DFT results

TM predicts that the (010) surface of CoPTe [Pca21] (5.8 Å film) (remark: doubtful: it includes the strain energy of another functional's geometry) has a surface energy of 0.9 J/m². G0W0 with spin-orbit coupling predicts that sodium tin oxide (Na2SnO3) [C2/c, #15] has a theoretical band gap of 5.3 eV. As measured, it has a band gap of 4.2 eV (powder, diffuse reflectance at room temperature). r2SCAN+U gives lithium neptunium tin chloride (LiNpSn2Cl8) [P-1, #2] an energy above hull of 68 meV/atom and a density of 3.63 g/cm³. r²SCAN predicts that Y2Se2S [Cmcm, #63] (300 K) has a median free path (heat carriers) of 8.1 nm, a median speed (heat carriers) of 2.1 km/s and a median lifetime (heat carriers) of 4.1 ps. r²SCAN gives LaNi3Ir2 intermetallic [P6/mmm, #191] a nearest neighbours (Ni–Ni) of 2.45 Å, a nearest neighbours (Ni–Ir) of 2.52 Å and a nearest neighbours (La–Ni) of 2.94 Å. r²SCAN gives RbKNa2Li12Si4O16 [I4/m, #87] an energy above hull of 0.0 meV/atom, a cohesive energy of 4.92 eV/atom and a density of 2.74 g/cm³. r²SCAN gives hexagonal perovskite Ba5Ta4O15 a strongest Raman line of 764 cm-1, a strongest Raman line percent of area of 42, a strongest Raman line efficiency of 370 ×10⁻⁹ per cm per sr, a total Raman efficiency of 880 ×10⁻⁹ per cm per sr and a mean electronic permittivity of 4.39. PBEsol predicts that GaBP2 [P3m1, #156] has an elastic constant C44 of 62.09 GPa, a Poisson's ratio (Hill average) of 0.231, a Vickers hardness (empirical estimate) of 10.88 GPa, a longitudinal speed of sound in a polycrystal of 7.364 km/s, a transverse speed of sound in a polycrystal of 4.356 km/s and an elastic Debye temperature of 575.2 K. r²SCAN predicts that tantalum tin selenide (Ta2SnSe4) [Imm2, #44] (under biaxial strain of +1.2% in the (100) plane) has a longest distance from Sn to its first shell of neighbours of 3.443 Å and a strain normal to the (100) plane of -0.375 %. r²SCAN gives zirconium aluminum germanide (Zr2AlGe) [P21/m, #11] an interband ε2 (0.5 eV) of 26, an interband ε2 (0.75 eV) of 24, an interband ε2 (1 eV) of 21, an interband ε2 (1.25 eV) of 21, an interband ε2 (1.5 eV) of 20 and an interband ε2 (2 eV) of 18. r²SCAN predicts that scandium hafnium gallium carbide (Sc2HfGaC) [P4/mmm, #123] has a states at the Fermi level per eV per atom of its element (Sc 3d) of 0.49, a states at the Fermi level per eV per atom of its element (Hf 5d) of 0.70, a states at the Fermi level per eV per atom of its element (Ga 4s) of 0.002, a states at the Fermi level per eV per atom of its element (Ga 4p) of 0.016 and a states at the Fermi level per eV per atom of its element (C 2p) of 0.050. EAM (force field) gives WAl intermetallic [P4/mmm, #123] (remark: doubtful: it relaxed to a cell whose proportions differ from the given one's by over 8%; without LO-TO splitting) a highest zone-center phonon frequency of 285 cm⁻¹.